DFT results

DFT-r2SCAN run on Sr2ZnGa (P21/m) finished: energy above the convex hull = 19 meV per atom, cohesive energy = 2.31 eV atom⁻¹, total density of states (TDOS) at E_F = 0.59 per eV per atom, bare linear specific-heat coefficient γ_b = 5.52 mJ/(mol K²), theoretical density = 4.15 g/cc
DFT-r2SCAN run on SrRhGeH (P4/nmm) finished: energy above the convex hull = 4 meV per atom, cohesive energy = 4.14 eV atom⁻¹, total density of states (TDOS) at E_F = 0.19 per eV per atom, bare linear specific-heat coefficient γ_b = 1.80 mJ/(mol K²), theoretical density = 5.98 g/cc
PBEsol+DMFT run on MgLaRhSi2 (I-4m2), (100) surface, 4.1 Å film finished: Sommerfeld parameter γ = 7.980 mJ/(mol K²)
DFT-r2SCAN run on GaNb2S4 (Imm2) finished: energy above the convex hull = 98 meV per atom, cohesive energy = 5.01 eV atom⁻¹, total density of states (TDOS) at E_F = 0.38 per eV per atom, bare linear specific-heat coefficient γ_b = 6.30 mJ/(mol K²), theoretical density = 4.39 g/cc
DFT-r2SCAN run on Mg2Co3Ge (R-3m) finished: energy above the convex hull = 53 meV per atom, cohesive energy = 3.70 eV atom⁻¹, total density of states (TDOS) at E_F = 0.52 per eV per atom, bare linear specific-heat coefficient γ_b = 7.32 mJ/(mol K²), theoretical density = 5.97 g/cc
DFT-r2SCAN run on HgGa4P4Se (R3m) finished: vibrational entropy S_vib at T = 50 K = 45 J/(mol K), vibrational entropy S_vib at T = 100 K = 110 J/(mol K), vibrational entropy S_vib at T = 200 K = 224 J/(mol K), vibrational entropy S_vib at T = 298 K = 308 J/(mol K), vibrational entropy S_vib at T = 600 K = 472 J/(mol K), vibrational entropy S_vib at T = 1000 K = 597 J/(mol K)
DFT-r2SCAN run on Hf3Rh2Zn3 (P-62m) finished: energy above the convex hull = 85 meV per atom, cohesive energy = 4.84 eV atom⁻¹, total density of states (TDOS) at E_F = 0.53 per eV per atom, bare linear specific-heat coefficient γ_b = 10.00 mJ/(mol K²), theoretical density = 11.13 g/cc, formation energy with SOC = -0.539 eV atom⁻¹
DFT-r2SCAN run on amorphous Ca70Mg30 (remark: a learned potential made the glass) finished: phonon entropy at 300 K = 4.91 k_B per atom, E_ZPE = 23.4 meV per atom
DFT-r2SCAN run on LaYMg2Au4 (R-3m) finished: energy above the convex hull = 15 meV per atom, cohesive energy = 3.94 eV atom⁻¹, total density of states (TDOS) at E_F = 0.60 per eV per atom, bare linear specific-heat coefficient γ_b = 11.36 mJ/(mol K²), theoretical density = 10.01 g/cc, formation energy with SOC = -0.811 eV atom⁻¹
DFT-r2SCAN run on V-phase Ti4Ni4Si7 finished: energy above the convex hull = 0.0 meV per atom, cohesive energy = 5.39 eV atom⁻¹, total density of states (TDOS) at E_F = 0.51 per eV per atom, bare linear specific-heat coefficient γ_b = 17.8 mJ/(mol K²), theoretical density = 5.39 g/cc
PET-OMAD-S (machine-learned potential) run on Mg2STe (P3m1) finished: softest optical mode frequency at q = 0 (negative if unstable) = 54.36 cm^-1, direction-averaged CLTE at 300 K = 3.289 ppm/K, in-plane (⊥ c) coefficient of linear thermal expansion at 300 K = 3.571 ppm/K, linear expansion coefficient α_∥c at 300 K = 2.726 ppm/K, heat-capacity-weighted average of the mode Grüneisen parameters at 300 K = 0.302, C_p at 300 K = 91.88 J/(mol K)
DFT-r2SCAN run on HfZr2Zn6 (P6/mmm) finished: energy above the convex hull = 19 meV per atom, cohesive energy = 3.28 eV atom⁻¹, total density of states (TDOS) at E_F = 0.66 per eV per atom, bare linear specific-heat coefficient γ_b = 13.95 mJ/(mol K²), theoretical density = 8.25 g/cc, formation energy with SOC = -0.326 eV atom⁻¹
r2SCAN+rVV10 run on SrZn (R-3m) finished: energy above the convex hull = 0.0 meV per atom, cohesive energy = 2.01 eV atom⁻¹, total density of states (TDOS) at E_F = 0.84 per eV per atom, bare linear specific-heat coefficient γ_b = 3.96 mJ/(mol K²), theoretical density = 3.75 g/cc
DFT-r2SCAN run on Au3In2Sb2 (C2/m) finished: energy above the convex hull = 10 meV per atom, cohesive energy = 3.05 eV atom⁻¹, total density of states (TDOS) at E_F = 0.37 per eV per atom, bare linear specific-heat coefficient γ_b = 6.09 mJ/(mol K²), theoretical density = 10.49 g/cc, formation energy with SOC = -0.185 eV atom⁻¹
a learned potential, harmonic, on a structure that the potential relaxed and DFT didn't run on La2Si3O9 (P63/m) finished: upper-to-lower edge frequency ratio of the lowest phonon band gap (machine-learning potential, 1 if no gap) = 1.02, zero-point vibrational energy (ZPVE) from a machine-learning interatomic potential = 86.6 meV per atom, vibrational entropy at 298 K from a machine-learning potential = 246 J/(mol K)
DFT-r2SCAN run on CaSn3S4 (Cmmm) finished: energy above the convex hull = 95 meV per atom, cohesive energy = 3.85 eV atom⁻¹, total density of states (TDOS) at E_F = 0.003 per eV per atom, bare linear specific-heat coefficient γ_b = 0.064 mJ/(mol K²), theoretical density = 4.46 g/cc, formation energy with SOC = -0.876 eV atom⁻¹
DFT-r2SCAN run on Y2RuIr (P4/mmm) finished: energy above the convex hull = 39 meV per atom, cohesive energy = 6.02 eV atom⁻¹, total density of states (TDOS) at E_F = 0.43 per eV per atom, bare linear specific-heat coefficient γ_b = 4.08 mJ/(mol K²), theoretical density = 9.93 g/cc, formation energy with SOC = -0.593 eV atom⁻¹
PBEsol+DMFT run on Ti2ON (P-62m), 2/2 SL finished: Sommerfeld parameter γ = 5.420 mJ/(mol K²)
DFT-r2SCAN run on monoclinic CuNb2O6 (P21/c) finished: constant-volume heat capacity (Cv, 50 K) = 20.7 J/(mol K), constant-volume heat capacity (Cv, 100 K) = 65.7 J/(mol K), constant-volume heat capacity (Cv, 200 K) = 133.2 J/(mol K), constant-volume heat capacity (Cv, 298 K) = 169.2 J/(mol K), constant-volume heat capacity (Cv, 600 K) = 207.0 J/(mol K), constant-volume heat capacity (Cv, 1000 K) = 217.8 J/(mol K)
PBEsol+DMFT run on Sr2Pd4Si3 (I-4m2) finished: Sommerfeld parameter γ = 16.011 mJ/(mol K²)
a learned potential, harmonic, on a structure that the potential relaxed and DFT didn't run on Ag (P-3c1) finished: upper-to-lower edge frequency ratio of the lowest phonon band gap (machine-learning potential, 1 if no gap) = 1, zero-point vibrational energy (ZPVE) from a machine-learning interatomic potential = 21.2 meV per atom, vibrational entropy at 298 K from a machine-learning potential = 42.1 J/(mol K); vs measured: Ag (native silver, Fm-3m): standard entropy = 42.55 J/(mol K) (298 K)
PBEsol+DMFT run on Ti2Ag (I4/mmm) finished: Sommerfeld parameter γ = 4.848 mJ/(mol K²)
DFT-r2SCAN run on KAsOF4 (P21/c) finished: constant-volume heat capacity (Cv, 50 K) = 35.7 J/(mol K), constant-volume heat capacity (Cv, 100 K) = 67.2 J/(mol K), constant-volume heat capacity (Cv, 200 K) = 110.6 J/(mol K), constant-volume heat capacity (Cv, 298 K) = 135.8 J/(mol K), constant-volume heat capacity (Cv, 600 K) = 162.4 J/(mol K), constant-volume heat capacity (Cv, 1000 K) = 170.1 J/(mol K)
DFT-r2SCAN run on ZnAl2 (I4/mmm) finished: energy above the convex hull = 31 meV per atom, cohesive energy = 2.85 eV atom⁻¹, total density of states (TDOS) at E_F = 0.36 per eV per atom, bare linear specific-heat coefficient γ_b = 2.52 mJ/(mol K²), theoretical density = 4.27 g/cc
DFT-r2SCAN run on Pt2Ga3 with silver occupying 4 out of 8 platinum sites and aluminum occupying 2 out of 12 gallium sites (remark: it fails the test of stability) finished: relative formation volume = -2.57 %, formation energy = -0.332 eV/atom, formation energy relative to competing phases = 0.10 eV/atom
PBEsol+DMFT run on SrNi2As2 (I4/mmm) finished: Sommerfeld parameter γ = 6.885 mJ/(mol K²); vs measured: Sommerfeld coefficient = 8.7 mJ/(mol K²) (from 0.7 to 3 K, from the heat capacity, on a single crystal)
DFT-r2SCAN run on SrLa3Ag4 (P4/mmm) finished: energy above the convex hull = 20 meV per atom, cohesive energy = 3.39 eV atom⁻¹, total density of states (TDOS) at E_F = 0.77 per eV per atom, bare linear specific-heat coefficient γ_b = 14.56 mJ/(mol K²), theoretical density = 6.92 g/cc
DFT-r2SCAN run on NaMgAs (P4/nmm) finished: vibrational entropy S_vib at T = 50 K = 10.5 J/(mol K), vibrational entropy S_vib at T = 100 K = 34.5 J/(mol K), vibrational entropy S_vib at T = 200 K = 74.1 J/(mol K), vibrational entropy S_vib at T = 298 K = 101.4 J/(mol K), vibrational entropy S_vib at T = 600 K = 151.8 J/(mol K), vibrational entropy S_vib at T = 1000 K = 189.6 J/(mol K)
DFT-r2SCAN run on Ag2Au3Ge (P21/m) finished: energy above the convex hull = 78 meV per atom, cohesive energy = 3.30 eV atom⁻¹, total density of states (TDOS) at E_F = 0.24 per eV per atom, bare linear specific-heat coefficient γ_b = 3.36 mJ/(mol K²), theoretical density = 13.8 g/cc, formation energy with SOC = 0.023 eV atom⁻¹
DFT-r2SCAN run on BaNiCuSb2 (I-4m2) finished: energy above the convex hull = 68 meV per atom, cohesive energy = 3.67 eV atom⁻¹, total density of states (TDOS) at E_F = 0.37 per eV per atom, bare linear specific-heat coefficient γ_b = 4.40 mJ/(mol K²), theoretical density = 7.16 g/cc, formation energy with SOC = -0.538 eV atom⁻¹
DFT-r2SCAN run on ThFe4P2 (Pnnm) finished: energy above the convex hull = 59 meV per atom, cohesive energy = 5.07 eV atom⁻¹, total density of states (TDOS) at E_F = 0.48 per eV per atom, bare linear specific-heat coefficient γ_b = 7.98 mJ/(mol K²), theoretical density = 8.48 g/cc, formation energy with SOC = -0.590 eV atom⁻¹
DFT-r2SCAN run on Ni13In9 with zinc occupying 4 out of 13 nickel sites finished: relative formation volume = -12.8 %, formation energy = -0.135 eV/atom, formation energy relative to competing phases = 0.092 eV/atom